Simulation summary

When CaO (Fm-3m) is measured, the volume is 13.92 Å³/atom (300 K, diffraction). When rock-salt calcium oxide is calculated with DFT (PBE), the atomic volume is 14.1 Å³ per atom.
When trigonal Cd$_2$HgS$_3$ [P3m1, #156] is calculated with Stillinger-Weber (force field), the lowest zone-center optical phonon frequency (negative if imaginary) is 60.47 1/cm.